First-principles data

We ran DFT (PBEsol) on CsCl-type LiAg (Pm-3m) ((110) plane strained biaxially by +2%) and found that its lowest optical phonon at the zone centre (negative if imaginary) is 307.3 cm⁻¹.
When PtAs2O6 (P-31m) is calculated with r2SCAN meta-GGA, the density is 7.57 g/cm³, the energy above competing phases is 114 meV/atom and the cohesive energy is 4.10 eV/atom.
We ran DFT (PBE) on fcc Pt and found that its density of states within about 0.2 eV of the Fermi level is 1.779 states/eV per atom, its mean Fermi velocity is 4.311 10⁵ m/s, its Drude plasma energy (mean over directions) is 8.798 eV and its resistivity times mean free path, ρλ (mean over directions) is 3.514 10⁻¹⁶ Ω m². As measured, it has a plasma energy of 5.15 eV (Drude fit by eye to infrared optical constants).
When LaCu2 (P6/mmm) is calculated with r2SCAN meta-GGA, the resistivity from phonons at 300 K (in the basal plane) is 16.85 μΩ cm, the resistivity from phonons at 300 K (along c) is 28.17 μΩ cm, the electron-phonon coupling constant λ is 0.458 and the electrons' mean free path at 300 K is 6.207 nm.